compound & symmetry & case & functional & result & observed \\
\hline
CoPt2 & I4_1/amd & - & r2SCAN+DMFT at 600 K with a fixed double counting, paramagnetic, with an assumed rate for phonons & DMFT-calculated specific electrical resistance at 600 K 39 uOhm cm & - \\
LaCoGe3 & I4mm & - & r2SCAN & computed bandgap energy 0.00 eV & band gap 0 eV (a metal, no gap) \\
Sr2PtIn2 & C2/m & - & r2SCAN & R at λ = 450 nm 47 %; R at λ = 550 nm 54 %; R at λ = 633 nm 54 %; R at λ = 650 nm 54 % & - \\
rhombohedral Al4C3 & R-3m & - & PET-MAD-S 1.6 (machine-learned potential) & volume 11.5 A^3/atom & volume 11.42 Å³/atom (diffraction) \\
TlMoO2(PO4) & Fddd & - & r2SCAN & n-type DOS effective mass 4.1 m_0; effective DOS Nc (T = 300 K) 2.1e+20 cm^-3; energy of the next conduction band above the lowest one 0.03 eV; effective mass of holes 5.3 m_0; DOS effective mass m*_DOS (holes) 5.7 m_0; 300 K effective density of valence-band states NV 3.4e+20 cm^-3 & - \\
CsHg(CO3)2 & C2/c & - & r2SCAN & computed band gap including spin-orbit coupling 0.00 eV & - \\
ErO(OH) (erbium oxyhydroxide) & P2_1/m & - & r2SCAN & r.m.s. amplitude of vibration of hydrogen parallel to the a axis at 298 K 0.105 Å; rms displacement of H along the b axis at 298 K 0.303 Å; rms thermal displacement of H atoms parallel to c at 298 K 0.208 Å & - \\
Rh2CuAl8 & C2/m & - & r2SCAN & Vzz at the Rh nucleus 1.79 ×10²¹ V/m²; asymmetry parameter of the electric field gradient at Rh 0.38; Vzz at the Cu nucleus 1.23 ×10²¹ V/m²; asymmetry parameter of the electric field gradient at Cu 0.78; absolute value of eQV_zz/h at the copper nucleus 6.56 MHz; highest pure quadrupole resonance frequency of copper 3.60 MHz & - \\
Sr8P5I & I-4 & - & r2SCAN+rVV10 & volume 29.2 A^3/atom & - \\
EuPdAt4O12 & C2 & - & r2SCAN & heat of formation -0.75 eV atom⁻¹ & - \\
MgCrO4 (magnesium chromate) & Cmcm & - & r2SCAN+rVV10 & shear modulus G 50 GPa; elastic modulus 122 GPa & - \\
ZrSe2S & P2_1/m & - & r2SCAN+rVV10 shifted to the HSE06 gap & computed onset–gap separation (E_onset − E_gap) 0.51 eV; direct absorption onset at α = 10 μm⁻¹ 2.20 eV; direct optical absorption coefficient α at λ = 589 nm 8.0 per μm; η_max of an ideal 0.5 μm thick solar cell (direct transitions only) 18.7 % & - \\
YScCr2O6 & R3 & - & r2SCAN+U and HSE06 & frequency of the strongest IR mode 462 cm-1; intensity of the strongest IR band 4085 km/mol; total infrared absorption intensity 9484 km/mol; highest polar LO phonon frequency 737 cm-1 & - \\
HfO2 & P42/nmc & at 300 K & r2SCAN & phonon frequency at which cumulative κ_lat reaches 50% of the total 158 cm-1; phonon frequency at which cumulative κ_lat reaches 90% of the total 485 cm-1 & - \\
BeCdSi2As4 & I-4 & electrons & r2SCAN + SOC & Seebeck coefficient at 900 K and a carrier concentration of 1e+18 cm⁻³ -695 μV/K; Seebeck coefficient at 900 K and a carrier concentration of 1e+19 cm⁻³ -498 μV/K; Seebeck coefficient at 900 K and a carrier concentration of 1e+20 cm⁻³ -306 μV/K; Seebeck coefficient at 900 K and a carrier concentration of 1e+21 cm⁻³ -144 μV/K & - \\
Ga2(SO4)(TeO3)(OH)2 & P2_1/m & - & r2SCAN+rVV10 & mean Bader basin volume V_Bader of Ga 6.8 Å3; mean Bader basin volume V_Bader of H 2.5 Å3; mean Bader basin volume V_Bader of Te 17.0 Å3; mean Bader basin volume V_Bader of S 3.6 Å3; mean Bader basin volume V_Bader of O 14.2 Å3 & - \\
CeIrAl4Si2 & P4/mmm & - & r2SCAN & plasma energy 2.72 eV; √⟨v_F²⟩ 4.17 ×10⁵ m/s; product of electrical resistivity ρ and carrier mean free path λ 31.7 ×10⁻¹⁶ Ω m²; lowest free-carrier plasma energy 2.20 eV; maximum plasma energy ħω_p 2.94 eV; product of resistivity and electron mean free path along the most favourable axis 27.5 ×10⁻¹⁶ Ω m² & - \\
rhombohedral PdCoO2(01-12) grown on NiAs-type RhTe(10-10) & - & - & r2SCAN+rVV10 & work of separation (WoS) 0.812 J m-2; shortest nearest-neighbor distance across the interface 2.52 Å; contact potential Vc 0.319 eV & - \\
PaSbS4 & C2/m & - & HSE06 & computed monolayer bandgap Eg 1.99 eV & - \\
Mn3GeBr8 & R-3m & - & HSE06 & computed minimum direct band gap 3.92 eV & - \\
Ba2FeScAsO3 & P4/nmm & - & r2SCAN & n-type DOS effective mass 1.5 m_0; effective DOS Nc (T = 300 K) 4.7e+19 cm^-3; CB1–CB2 separation within the CBM spin channel 0.03 eV; effective mass of holes 1.6 m_0; DOS effective mass m*_DOS (holes) 1.9 m_0; 300 K effective density of valence-band states NV 6.7e+19 cm^-3 & - \\
NaLiPaCl6 & P-31c & - & r2SCAN+rVV10 & net spin moment 0.11 Bohr magnetons per atom & - \\
BaGeO & R-3m & - & PBEsol & heat of formation -1.50 eV atom⁻¹ & - \\
Ni2Sc2O7 & Fd-3m & Ni on Sc's site & r2SCAN with HSE06 band edges & zero-phonon energy for electron capture at a centre of charge +1 1.30 eV; relaxation energy for electron capture in charge state +1 0.26 eV; mean phonon energy Eph for capture of an electron by the +1 charge state 65 meV; lower-bound estimate of the Huang–Rhys parameter S for electron trapping in charge state +1 4.0; classical barrier for electron capture by multiphonon emission at a center of charge +1 1.03 eV; vertical emission energy for radiative electron capture by the +1 state 1.04 eV & - \\
ZrGe2 (zirconium digermanide) & Cmcm & Zr 3d5/2 core level & HSE06 & EB referred to the Fermi level 178.63 eV & - \\
MgRh2Cu & P4/mmm & - & r2SCAN & Rh 4d orbital occupancy per atom 8.6; occupied Rh 4d band center relative to the Fermi level -2.15 eV; Cu 3d orbital occupancy per atom 9.6; occupied Cu 3d band center relative to the Fermi level -2.72 eV & - \\
Y2PtZn & P2_1/m & - & r2SCAN & heat of formation -0.88 eV atom⁻¹ & - \\
Na2LiAgI4 & Pmn2_1 & - & r2SCAN+rVV10 & Vzz at the Na nucleus -0.25 ×10²¹ V/m²; asymmetry parameter of the electric field gradient at Na 0.22; absolute value of eQV_zz/h at the sodium nucleus 0.630 MHz; highest pure quadrupole resonance frequency of sodium 0.318 MHz; Vzz at the Li nucleus 0.007 ×10²¹ V/m²; asymmetry parameter of the electric field gradient at Li 0.17 & - \\
LaCuTe2 & Pnma & (100) surface plane & r2SCAN+rVV10 & surface energy σ 0.45 J m-2 & - \\
Sc2Te3 (scandium(III) telluride) & R-3 & - & r2SCAN + SOC & SOC-induced split-off energy of the valence band 0.96 eV; spin splitting ΔEVB 0.00 meV; valence-band spin-splitting constant 0.00 eV Å; spin splitting of the conduction band 0.00 meV; spin-splitting strength α in the conduction band 0.00 eV Å & - \\
Ta3SeIBr6 & P3m1 & - & r2SCAN+rVV10 & m* of holes parallel to the (001) plane 6.4 m_0; hole effective mass along c 6.2 m_0 & - \\
Ga3BN2P2 & P3m1 & (11-20) surface, 8.3 Å film & WC & E_vac − E_VBM 5.03 eV & - \\